Simulation summary

crystal, symmetry, system, theory, volume per atom [A^3/atom], experiment
MgZrIrTl, F-43m, -, BLYP, 19.6, -
MoFeGe, F-43m, -, r²SCAN+rVV10, 14.4, -
PbSi3CGe3, Pmm2, ε_biax = +3.6% in the (100) plane, DFT (PBEsol), 21.3, -
C8H18N2Te4, C2/m, at a pressure of 0.5 GPa, HSE06+D3(BJ), 12.1, -
GeBiTe2Se, C2, ε_biax = +0.5% in the (001) plane, DFT-LDA, 30.3, -
TiNb2Mn, Immm, -, DFT (PBEsol), 15.3, -
MnZr2Se4, C2/m, -, r2SCAN meta-GGA, 22.3, -
GdYIr3Ga, R3m, at a pressure of 12 GPa, DFT (PBEsol), 16.6, -
calcite-type MgCO3, -, -, "r²SCAN, at 300 K with vibrations", 9.4, volume = 9.30 Å³/atom (diffraction)
C6H3I2NO3, P-1, -, r²SCAN+D3(BJ), 14.4, "volume = 14.42 Å³/atom (120 K, diffraction)"
MgSn2, R-3m, -, r2SCAN meta-GGA, 27.6, -
Ti3ReNi2, P4/mmm, -, DFT (PBEsol), 13.7, -